Computed values

## Ca2RhZn (Amm2, #38)
r²SCAN results
reflectance (450 nm): 50 %
reflectance (550 nm): 57 %
reflectance (633 nm): 56 %
reflectance (650 nm): 57 %

## β-MoB (Cmcm)
r²SCAN results
formation energy: -0.51 eV per atom
expt.: MoB (I41/amd): formation enthalpy = -103.9 kJ/mol (powder, 298 K)

## HgGa2SeS3 (P1)
r²SCAN results
energy above hull: 3 meV/atom
cohesive energy: 3.16 eV/atom
density: 5.16 g/cm³
formation energy with spin-orbit coupling: -0.661 eV/atom

## Ca2LaO6Ta (R-3, #148)
MS0 results
mean electron effective mass: 0.83 electron masses

## BTa (P2_1/m, #11)
TASK results
density of states within about 0.4 eV of the Fermi level: 0.194 states/eV per atom

## BaO5Sr4 (C2/m, #12)
r²SCAN results
hole mass (along b): 2.3 m_e
hole mass (at 26° from the normal to the bc plane): 2.6 m_e
hole mass (at 26° from c): 2.8 m_e

## La2ZrSn2 (Immm)
HSE results
density of states within about 0.2 eV of the Fermi level: 0.573 states/eV per atom
shear modulus (Hill average): 40.62 GPa
Young's modulus (Hill average): 101.1 GPa
Poisson's ratio (Hill average): 0.245
longitudinal speed of sound in a polycrystal: 4.257 km/s
transverse speed of sound in a polycrystal: 2.474 km/s

## Sc2MoO6 (P42/mnm)
r²SCAN results
energy above hull: 50 meV/atom
cohesive energy: 6.47 eV/atom
density: 4.45 g/cm³

## Rb2Mg(SeO3)2 (R-3m)
r²SCAN results
mean Bader basin volume (Rb): 23.3 Å³
mean Bader basin volume (Mg): 4.9 Å³
mean Bader basin volume (Se): 13.8 Å³
mean Bader basin volume (O): 15.9 Å³

## IrRhGe4 (I41/amd)
r²SCAN+SOC results
formation energy: -0.24 eV per atom

## CaO48V16Zn15 (P1, #1)
r²SCAN+U results
formation energy: -2.19 eV per atom

## CdFe(SO4)2 (C2/m)
r²SCAN+U results
net magnetic moment: 0.00 μB per atom

## Ag5CaSc4 (P4/mmm, #123)
r²SCAN results
mean Bader basin volume (Ca): 15.0 Å³
mean Bader basin volume (Sc): 12.2 Å³
mean Bader basin volume (Ag): 28.9 Å³

## AlNa3P2 (Ibam, #72)
PET-OMAD-S+D3(BJ) (machine-learned potential) results
volume: 20.4 Å³ per atom
expt.: volume = 22.63 Å³/atom (diffraction)

## C10H12Cl6FeO8Ru2 (P21/c)
r²SCAN+U+rVV10 results
nearest neighbours (H–O): 0.98 Å
nearest neighbours (H–C): 1.09 Å
nearest neighbours (C–O): 1.13 Å
nearest neighbours (Ru–C): 1.88 Å
nearest neighbours (Fe–O): 2.04 Å
nearest neighbours (H–Cl): 2.11 Å

## B2BaCuO5 (C2, #5)
B3LYP results
calculated band gap: 3.73 eV